Measured properties

## PH3O4 (P212121, 64 atoms per cell, 295 K, diffraction)
Lab-measured results
unit cell volume: 512.8 Å³

## NiO (R-3m, hexagonal axes, 6 atoms per cell, 2 K, neutron powder diffraction)
Lab-measured results
unit cell volume: 54.36 Å³

## LuCr(BO3)2 (dolomite-type, R-3, hexagonal axes, Z = 3, 300 K, hexagonal setting, powder XRD)
Lab-measured results
unit cell volume: 299.1 Å³

## CuSe (klockmannite (covellite type), P63/mmc, 12 atoms per cell)
Lab-measured results
unit cell volume: 231.8 Å³

## TmZn (Pm-3m, Z = 1)
Lab-measured results
unit cell volume: 43.24 Å³

## K2GeTe4 (P21/c, 28 atoms per cell, diffraction)
Lab-measured results
unit cell volume: 1048 Å³

## ZrS2 (P-3m1, Z = 1)
Lab-measured results
unit cell volume: 67.5 Å³

## C7H8Cl3N4ORe (P-1, 48 atoms per cell, 293 K, diffraction)
Lab-measured results
unit cell volume: 592.8 Å³